Simulation summary

r2SCAN run on CaGdMg6 in Fm-3m finished: crystal density = 2.71 g/cm^3, cohesive energy = 2.10 eV atom⁻¹, density of states at the Fermi energy = 0.408 per eV per atom
rev-vdW-DF2 run on KTaO3 in Pm-3m, +0.75% biaxial strain in the (001) plane finished: volume = 12.8 A^3/atom [experimental value: unstrained KTaO3 (Pm-3m): volume = 12.69 Å³/atom (298 K, diffraction)]
r²SCAN+rVV10 run on Eu2P2O7 in C2/m finished: net magnetization = 1.27 Bohr magnetons per atom
GW (G0W0 from PBEsol) run on SrAs2O6 in P-31m finished: calculated energy gap = 5.83 eV
revPBE run on rock-salt barium telluride, biaxial ε_∥ = +2%, (001) plane finished: calculated direct band gap = 1.984 eV
an independent-particle absorption spectrum (r²SCAN, shifted to HSE06's gap) run on InYSe2 in R-3m, gap: HSE06, wavelength: 589, thickness: 500 finished: calculated absorption onset offset E_onset − E_g = 1.02 eV, refractive index at 589 nm = 3.30, optical anisotropy Δn (589 nm) = 0.305
HSE06 run on SnCaLi2 in P63mc finished: net magnetization = 0.00 Bohr magnetons per atom
r2SCAN run on LaIr2Ge2 in I4/mmm finished: electrical resistivity of a square nanowire 8 nm wide at 300 K (r2SCAN) = 17.0 μΩ cm